When cubic YCo4Ga (F-43m, No. 216) is calculated with DFT (r2SCAN), the formation energy relative to the convex hull is 153 meV/atom, the E_coh per atom is 4.41 eV atom⁻¹, the D(EF) is 1.15 per eV per atom, the band value of the electronic specific heat coefficient is 16.20 mJ/(mol K²) and the calculated density is 7.79 g/cc.

We ran PBEsol+DMFT on rhombohedral Ru3Sn4 (R-3m, No. 166) and found that its γel is 8.981 mJ/(mol K²).

When calcium ferrite-type MgAl2O4 is calculated with harmonic phonons in HSE06 (as a correction to r2SCAN's), the vibrational entropy at 298 K (HSE06) is 86.1 J/(mol K), the HSE06 harmonic constant-volume heat capacity CV at 298 K is 116.9 J/(mol K), the upper edge divided by lower edge of the lowest-frequency gap in the HSE06 phonon spectrum (set to 1 without a gap) is 1, the highest Γ-point phonon frequency without LO-TO splitting (HSE06) is 866 cm-1, the frequency of the most unstable phonon mode in HSE06 (negative, or 0 if all modes are stable) is 0 cm-1 and the HSE06 frequency of the softest zone-centre optic mode (negative when imaginary) is 115 cm-1. Experimentally, MgAl2O4 (cubic spinel, Fd-3m) has a highest zone-centre phonon of 768 cm⁻¹ (single crystal, confocal Raman). Experimentally, MgAl2O4 (spinel, Fd-3m) has a standard entropy of 19.3 cal/(mol K) (298 K) and a heat capacity of 113 J/(mol K).

We ran PBEsol+DMFT on rhombohedral FeCo3Ni3 (R3m, No. 160) and found that its γel is 105.42 mJ/(mol K²).

When tetragonal Sr2Cu3O4Cl2 (I4/mmm, No. 139) is calculated with DFT (r2SCAN), the Cv(50 K) is 60 J/(mol K), the Cv(100 K) is 138 J/(mol K), the Cv(200 K) is 207 J/(mol K), the Cv(298 K) is 236 J/(mol K), the Cv(600 K) is 263 J/(mol K) and the Cv(1000 K) is 271 J/(mol K).

When orthorhombic Sc2HfPd3 (Cmmm, No. 65) is calculated with DFT (r2SCAN), the formation energy relative to the convex hull is 24 meV/atom, the E_coh per atom is 5.26 eV atom⁻¹, the D(EF) is 0.73 per eV per atom, the band value of the electronic specific heat coefficient is 10.26 mJ/(mol K²), the calculated density is 8.96 g/cc and the formation enthalpy with spin-orbit coupling is -0.809 eV atom⁻¹.

When pyrite-type MgTe2 (element: Te) is calculated with r2SCAN+rVV10, harmonic, at constant volume, the molar heat capacity at constant volume at 298 K (harmonic, r²SCAN) is 71.7 J/(mol K).

When hexagonal Zr3PtPd2Al3 (P-62m, No. 189) is calculated with PBEsol+DMFT, the γel is 15.030 mJ/(mol K²).

When cubic VCo (Pm-3m, No. 221) (+3% [111] uniaxial strain) is calculated with PBEsol+DMFT, the γel is 25.86 mJ/(mol K²).

When Ti2GeC MAX phase is calculated with r2SCAN, quasi-harmonic to first order, at constant pressure, with the electrons' part, if any, the heat capacity at constant pressure at 300 K (r2SCAN) is 81.6 J/(mol K).

When trigonal S (P3221, No. 154) is calculated with r2SCAN+rVV10, the Cv(50 K) is 7.4 J/(mol K), the Cv(100 K) is 12.8 J/(mol K), the Cv(200 K) is 19.0 J/(mol K), the Cv(298 K) is 21.7 J/(mol K), the Cv(600 K) is 24.0 J/(mol K) and the Cv(1000 K) is 24.6 J/(mol K). In the lab, S (orthorhombic, Fddd) shows a heat capacity of 22.8 J/(mol K) (293 K).

When rhombohedral Ru5Pt2Ni (R-3m, No. 166) is calculated with PBEsol+DMFT, the γel is 53.456 mJ/(mol K²).